Simulation summary

SrZnSi2 (Cmcm) by DFT (r2SCAN) → DOS(EF) 0.26 per eV per atom
orthorhombic CsMgScS3 (Cmcm) by r2SCAN+rVV10 → average electron effective mass 1.10 m_0
β-CdP2 (P43212), on the r2SCAN+D4 structure by DFT (r2SCAN) (remark: of the electrons alone, at long wavelengths) → refraction index 2.99, linear birefringence 0.0952; vs lab value: refractive index 3.281 (single crystal, at 632.8 nm, along c, 293 K)
orthorhombic Ba2LaIn3 (Cmmm) by DFT (r2SCAN) → R(450 nm) 56 %, R(550 nm) 64 %, R(633 nm) 63 %, R(650 nm) 63 %
monoclinic Cs2Sc2HfSe6 (C2/m) by r2SCAN+rVV10 → energy above the convex hull 0.0 meV/atom, E_coh 4.81 eV/atom, volumetric mass density 5.02 g/cm³, formation energy with SOC -1.817 eV/atom
ZrTiRu (P4/nmm) by DFT (r2SCAN) → Im ε_inter at ħω = 3 eV 21, Im ε_inter at ħω = 5 eV 12
orthorhombic SrGeSe2 (Pmc21) by r2SCAN+rVV10 → net spin moment 0.00 μ_B/atom
orthorhombic In2Ga2P3As (Cmm2) by DFT (r2SCAN) → polycrystalline shear modulus in the Voigt-Reuss-Hill approximation 41.63 GPa, aggregate Young's modulus Y (VRH) 105.1 GPa, Hill-averaged Poisson ratio 0.263, Vickers hardness (empirical model) 6.286 GPa, longitudinal acoustic velocity (polycrystalline average) 5.221 km/s
orthorhombic Mg2InPN4 (Pmn21) by DFT (r2SCAN) → r2SCAN-BTE κl ∥ a at 300 K 33.16 W/m·K, κL along b at 300 K (r2SCAN, phonon BTE) 25.15 W/m·K, c-axis κ_lat at 300 K from first-principles Boltzmann transport (r²SCAN) 33.76 W/m·K, thermal-conductivity-weighted median phonon mean free path at 300 K from r2SCAN BTE calculations 361.1 nm, Tr(κL)/3 of the isotopically pure material at 300 K (BTE, r2SCAN functional) 31.23 W/m·K, four-phonon scattering rate of heat-carrying phonons normalized to their total rate at 300 K (Boltzmann equation, r2SCAN functional) 2.1 %
orthorhombic TiWB4 (Immm) by DFT (r2SCAN) → enthalpy of formation -0.66 eV/atom
Ca2CrTaO6 (I4/m) by r2SCAN+U shifted to the HSE06 gap → static refractive index n(0) 2.07, high-frequency dielectric constant ε∞ 4.30, 589 nm refractive index 2.12, long-wavelength refractive-index anisotropy 0.026, Δn at 589 nm 0.026, Vd 32
trigonal CaLaMg2Ge2 (P-3m1) by DFT (r2SCAN) → R(450 nm) 45 %, R(550 nm) 46 %, R(633 nm) 45 %, R(650 nm) 45 %
monoclinic Sr6Au3P (P21/c) by DFT (r2SCAN) → mean Sr Bader volume 24.5 Å3, mean Au Bader volume 54.5 Å3, mean P Bader volume 44.0 Å3
trigonal Ca2MgH6 (P-3m1) by r2SCAN shifted to the HSE06 gap → static refractive index n(0) 2.09, high-frequency dielectric constant ε∞ 4.37, 589 nm refractive index 2.18, long-wavelength refractive-index anisotropy 0.028, Δn at 589 nm 0.035, Vd 16
Pmn21 Cu2CdSiSe4(010) on Cmcm AgCuS(100) by r2SCAN+rVV10 → work of separation (WoS) 0.47 J m⁻², shortest film–substrate distance 2.31 Å, interface dipole potential -0.26 eV
monoclinic K3LiPu2S6 (C2/m) by r2SCAN+rVV10 → VBM offset between the two spin channels 0.81 eV, absolute difference between majority- and minority-spin CBM energies 1.30 eV
calcium scandium germanate garnet by DFT (r2SCAN) (remark: without LO-TO splitting) → highest-frequency Γ mode without LO–TO splitting 826 cm^-1
orthorhombic CrSnO(BO3) (Pnma) by r2SCAN+U → average spin moment per Cr atom including induced moments 3 Bohr magnetons
hexagonal V3Re4N5 (P-6m2) by DFT (r2SCAN) → shear modulus μ 230 GPa, modulus of elasticity 575 GPa
BAs, Si migration by the interstitial mechanism, zinc-blende, charge +2 by DFT (r2SCAN) (remark: In r2SCAN a form with the displaced host atom further from the guest, or the host further rearranged, lies up to 0.8 eV below the lowest compact form; this method missed its lab check) → barrier to long-range migration in 3D 1.64 eV
ZrTiN2 (Pmmn) by DFT-PBEsol → enthalpy of formation -1.88 eV/atom
SrNb2V2O11 (R-3m) by r2SCAN with spin–orbit coupling → magnitude of the valence-band spin splitting 0.00 meV, coefficient α of the SOC-induced valence-band spin splitting 0.00 eV Å, conduction-band spin splitting 0.00 meV, linear spin-splitting coefficient of the conduction band 0.00 eV Å
MgCrSF5 (P1) by r2SCAN+U shifted to the HSE06 gap → calculated excess of the optical onset over the energy gap 0.27 eV, absorption threshold for vertical transitions at α = 10 μm⁻¹ 5.00 eV, coefficient of direct absorption for 589 nm light 0.00 per μm, ideal solar conversion efficiency of a 0.5 micron thick PV cell without phonon-assisted absorption 5.0 %
monoclinic SrHgF5 (C2/c) by DFT (r2SCAN) → calculated energy gap 0.33 eV
triclinic Ag2InAlO2Se2 (P1) by MACE-MPA-0 (machine-learned potential) → frequency of the lowest Γ-point optical mode (negative values denote imaginary frequencies) 26.83 cm^-1
monoclinic ScSbO4 (C2/c), N replacing O (N_O) (next to 2 Sb and 1 Sc), 1/16 substitution by r2SCAN+rVV10 → substitution energy E_sub 4.83 eV
rhombohedral KAtBr2 (R-3m) by r2SCAN shifted to the HSE06 gap with spin–orbit coupling → ordinary-ray index of refraction at a wavelength of 589 nm 1.62, refractive index along the c axis at 589 nm 2.32
triclinic BaCr10S16(010) surface (P-1), top layer 2 S, then 2 Cr, from the bulk band edges by DFT (r2SCAN) → E_vac − E_VBM 6.77 eV
C4H6O6 (P21) by r2SCAN+rVV10 → me* at 14° from [10−1] 11 m_0, electron mass parallel to the b-axis 15 m_0, electron effective mass at 20° from the normal to the bc plane 33 m_0
monoclinic Si2SnGe (Cc), under uniaxial strain of +2% in the [001] direction, other dimensions fixed by hybrid DFT (HSE06) → frequency of the lowest Γ-point optical mode (negative values denote imaginary frequencies) 81.59 cm^-1
rhombohedral Ca2CoIr (R3m) by r2SCAN+rVV10 → Co 3d orbital occupancy per atom 7.8, cobalt 3d band centre (filled states only, Fermi level at zero) -2.61 eV, Ir 5d orbital occupancy per atom 8.4, iridium 5d band centre (filled states only, Fermi level at zero) -2.89 eV
hexagonal Sc3YN2 (P63/mmc), under biaxial strain of -2.4% in the (0001) plane by DFT (r2SCAN) → DOS within ~0.4 eV of EF 0.671 states/eV per atom, strain energy 17.63 meV/atom, average in-plane stress (tensile positive) -7.277 GPa